Calculated properties

At the r²SCAN level, orthorhombic Y4Ir3Ge in Pmm2, orthorhombic shows a zz component of the Ge electric-field-gradient tensor in its principal axis system of -1.55 ×10²¹ V/m², a Ge quadrupolar coupling magnitude of 7.33 MHz and a highest ν_NQR(Ge) of 1.22 MHz.
According to r²SCAN+rVV10, monoclinic Na3CeNp2Te6 in C2/m, monoclinic has a magnetization of 0.27 T.
According to optB88-vdW, a bromine substitutional on oxygen in rutile ruthenium(IV) oxide (1 in 16) has a density of states N(E) averaged over approximately EF ± 0.4 eV of 0.673 states/eV per atom.
According to HSE, MgH2CdO2Cl2 in P3m1 has a calculated electronic band gap of 4.54 eV.
At the HSE level, hexagonal BaCaAs2 in P-6m2, hexagonal shows a calculated lowest direct bandgap of 1.11 eV and a calculated fundamental gap including spin–orbit effects of 0.46 eV.
According to r²SCAN, tetragonal RuPd2In3 in P4/mmm, tetragonal has an elastic shear modulus of 51.1 GPa, a Young's modulus (Y) of 137 GPa, a Poisson ratio of 0.35, a density ρ of 10.7 g/cm³, a bulk modulus of elasticity of 148 GPa and an AU of 1.1.
According to r²SCAN, monoclinic AgHgAsS3 in Cc, monoclinic (remark: signs depend on the cell's orientation) has a clamped-ion electro-optic coefficient r13 of -1.62 pm/V, a clamped-ion electro-optic coefficient r11 of -1.85 pm/V, a clamped-ion electro-optic coefficient r51 of -1.70 pm/V, a clamped-ion electro-optic coefficient r21 of 2.31 pm/V, a clamped-ion electro-optic coefficient r53 of -0.73 pm/V and a clamped-ion electro-optic coefficient r62 of 2.50 pm/V.
At the r²SCAN level, ε-silver vanadium oxide shows a mean vibrational wavenumber of the Ag sublattice of 82 cm⁻¹, a mean vibrational wavenumber of the V sublattice of 352 cm⁻¹ and a mean vibrational wavenumber of the O sublattice of 428 cm⁻¹.
At the HSE level, an antimony vacancy defect in cubic Ga3AlSb4 in P-43m, cubic shows a trap level Et − Ev (+/−) of 0.47 eV, a trap depth Ec − Et (+/−) of 0.60 eV, a trap level Et − Ev (−/3−) of 0.79 eV and a trap depth Ec − Et (−/3−) of 0.28 eV.
At the r²SCAN+rVV10 with HSE06 band edges level, a cubic GaAs(110)/cubic CuBr(110) stack (remark: not checked against measurements) shows a valence band offset (GaAs relative to CuBr) of 0.62 eV and a conduction band offset (GaAs relative to CuBr) of -0.26 eV. In the lab, the interface of GaAs with CuBr shows a valence band offset of 0.85 eV (GaAs's edge is the higher, photoemission) and a conduction band offset of 0.74 eV (in size, photoemission).
According to r²SCAN, CaAg2Ga2 in I4/mmm has a bare Drude plasma energy of 6.49 eV, a lowest unscreened intraband plasma energy over electric-field directions of 6.10 eV, a lowest plasmon frequency of 11.35 eV, a −Re(ε)/Im(ε) at a wavelength of 633 nm of 0.88, a solar-weighted absorptance of an optically thick sample of 28 % and a luminous transmittance of a 10 nm thick film of 38 %.
At the r²SCAN level, trigonal RbGaSnF6 in P3, trigonal shows an electron DOS mass mde of 2.1 m₀, a CB effective density of states at 300 K of 7.7e+19 cm⁻³, an energy separation to the next conduction band of 1.11 eV, a mh* of 2.6 m₀, a valence-band density-of-states effective mass of 5.4 m₀ and a Nv at 300 K of 3.1e+20 cm⁻³.
According to r²SCAN, triclinic BaAg2Zn2 in P-1, triclinic has a V/N of 24.1 A^3/atom.
At the r²SCAN+U level, rhombohedral CeCr(BO3)2 in R-3, rhombohedral (at 600 K) shows a cubic anharmonic force as a percentage of the harmonic force at classical thermal displacements of 19, a four-phonon percentage of the total scattering rate of heat-carrying phonons of 13 and a percentage contribution of tunneling to thermal conductivity of 14.
According to r²SCAN+rVV10, monoclinic KLiZrTe3 in P21/m, monoclinic has an electron effective mass along b of 0.29 m₀ and an electron effective mass me* along the a direction of 1.7 m₀.
At the HSE level, Pb3CdS4 in Pmn21 shows an enthalpy of formation of -0.53 eV/atom.
According to r²SCAN, PtRhSbO6 in P-31c has a V/N of 10.9 A^3/atom.
According to r²SCAN, tetragonal V2CoB2 in P4/mbm, tetragonal has a Curie temp. of 356 K, a magnetic ordering temperature in the mean-field approximation of 413 K, a θCW of 291 K and an energy span of the magnon dispersion of 456 meV.
At the r²SCAN+rVV10 level, SrRhSi in P4/nmm shows an elastic shear modulus of 33.3 GPa, a Young's modulus (Y) of 79.2 GPa, a Poisson ratio of 0.19, a density ρ of 4.98 g/cm³, a bulk modulus of elasticity of 29.6 GPa and an AU of 3.1.
According to HSE, a fluorine substitutional on sulfur in tetragonal Ag2MgSiS4 in I-4, tetragonal has a trap level Et − Ev (+/−) of 2.17 eV and a trap depth Ec − Et (+/−) of 0.76 eV.
At the r²SCAN with HSE06 band edges level, a zinc self-interstitial in orthorhombic strontium zinc oxide (SrZnO2) in Pnma, orthorhombic (in the growth that favours it most) shows a formation energy at the VBM for charge state +2 of -2.02 eV, a formation energy at the VBM for charge state 0 of 3.91 eV, a formation energy at the VBM for charge state -1 of 7.80 eV and a formation energy at the VBM for charge state -2 of 11.76 eV.
At the r²SCAN+rVV10 with HSE06 band edges level, a nitrogen substitutional on selenium in tetragonal Ga2TeSe2 in I41md, tetragonal (in the growth that favours it most) (remark: further charges may be stable) shows an energy of defect formation with the Fermi level at the gap centre of 1.61 eV.
At the r²SCAN+D3(BJ) level, TiSn3S8 in P3m1 shows an a of 3.603 angstrom, a unit cell dimension c of 23.65 angstrom, a density ρ of 4.125 g/cm³, an average nearest-neighbor distance of 2.531 angstrom, a min. Ti–1NN distance of 2.464 angstrom and a distance from titanium to the furthest atom in its first coordination sphere of 2.466 angstrom.
According to r²SCAN+rVV10, rhombohedral Cu3NbTe3S in R3m, rhombohedral has an ab-plane hole mass of 0.35 m₀ and a hole effective mass along the c axis of 0.77 m₀.
At the r²SCAN level, cubic CoTi2S4 in Fd-3m, cubic shows a magnetization of 0.092 T and a spin polarization P at the Fermi energy of -97 %.
According to r²SCAN, wurtzite beryllium telluride has an electronic dielectric permittivity εel (r2SCAN meta-GGA) of 6.83. In the lab, BeTe (F-43m) shows an electronic permittivity of 6.9.
According to r²SCAN, hexagonal La3AuSnS7 in P63, hexagonal has a static dielectric constant of 16.7.
At the r²SCAN level, tetragonal MgHf2Ni9 in P4/mmm, tetragonal (remark: metallic, and in good metals electrons carry most of the heat) shows a Pugh ratio (K/G) of 1.96, a longitudinal sound velocity vL of 5.44 km/s, a transverse speed of sound of 2.99 km/s, a Debye-averaged speed of sound of 3.34 km/s, a θ_Debye of 430 K and a minimum lattice contribution to the thermal conductivity of 1.2 W/(m·K).
At the dielectric-dependent PBE0 level, a-Al0.9Ta0.1O1.6 on InAs (remark: a learned potential made the glass; this method failed its lab check) shows a calculated band-gap energy of the gate insulator of 7.155 eV.
At the r²SCAN level, orthorhombic TaCr2Si6 in C222, orthorhombic shows a Ta 5d electron count per atom (filled states) of 4.7, a mean energy of the filled tantalum 5d states measured from the Fermi level of -3.41 eV, a Cr 3d electron count per atom (filled states) of 5.5, a mean energy of the filled chromium 3d states measured from the Fermi level of -2.35 eV, a Si 3p electron count per atom (filled states) of 2.7 and a mean energy of the filled silicon 3p states measured from the Fermi level of -5.20 eV.
At the r²SCAN level, Na2ThF6 in P321 shows a V/N of 13.1 A^3/atom.
According to r²SCAN, a neutral N vacancy in Sc2ZrN3 in P-3m1 (site 1b at 0 0 0.5, N-rich) has a formation energy of the unrelaxed defect of 4.72 eV and a net moment change of 0.0 μB.